Crystal, Symmetry, System, Theory, Result, experimental value
YScO3, R3, -, r²SCAN+D3(BJ)-ATM, calculated width of the largest electronic gap close to E_F 4.908 eV; calculated energy gap between occupied and unoccupied states 4.908 eV, YScO3 (amorphous): band gap = 6.0 eV (film)
Zn3S2Te, P6_3mc, "selenium incorporated on the tellurium sublattice, 1/6 substitution", HSE06, calculated width of the largest electronic gap close to E_F 1.238 eV; calculated energy gap between occupied and unoccupied states 1.238 eV, -
Zn8S5Se2Te, P3m1, "neutral tellurium-on-zinc antisite (site 5 of 8), 48-atom host supercell", sX-LDA, calculated width of the largest electronic gap close to E_F 0.238 eV; calculated energy gap between occupied and unoccupied states 0.238 eV; M_tot per cell 0.000 Bohr magnetons; maximum local spin moment 0.000 Bohr magnetons, -
ScMnF5, C2/c, "antimony incorporated on the manganese sublattice, 1/4 substitution", r²SCAN+rVV10, calculated width of the largest electronic gap close to E_F 1.318 eV; calculated energy gap between occupied and unoccupied states 1.318 eV, -
Rb2Na2ThO4, C2/m, -, r²SCAN+D3(BJ), calculated width of the largest electronic gap close to E_F 2.517 eV; calculated energy gap between occupied and unoccupied states 2.517 eV, -
CdGeP2 chalcopyrite, -, "arsenic incorporated on the phosphorus sublattice, 1/16 substitution", r²SCAN, calculated width of the largest electronic gap close to E_F 1.159 eV; calculated energy gap between occupied and unoccupied states 1.159 eV, undoped CdGeP2 (I-42d): band gap = 1.8 eV
YNiBi, I-4m2, "ε_biaxial = +2%, strain plane (001)", SCAN, calculated width of the largest electronic gap close to E_F 0.202 eV; calculated energy gap between occupied and unoccupied states 0.202 eV, -
Al4PAsSb2, P3m1, "In substituting for Al (next to 1 As and 3 Sb), 1 in 36", HISS, calculated width of the largest electronic gap close to E_F 1.312 eV; calculated energy gap between occupied and unoccupied states 1.312 eV, -
AuPO4, C2/c, "tin incorporated on the gold sublattice, 1/6 substitution", r²SCAN+rVV10, calculated width of the largest electronic gap close to E_F 1.144 eV; calculated energy gap between occupied and unoccupied states 1.144 eV, -
Sn3Ge2SiN8, R3m, -, AM05, calculated width of the largest electronic gap close to E_F 0.788 eV; calculated energy gap between occupied and unoccupied states 0.788 eV, -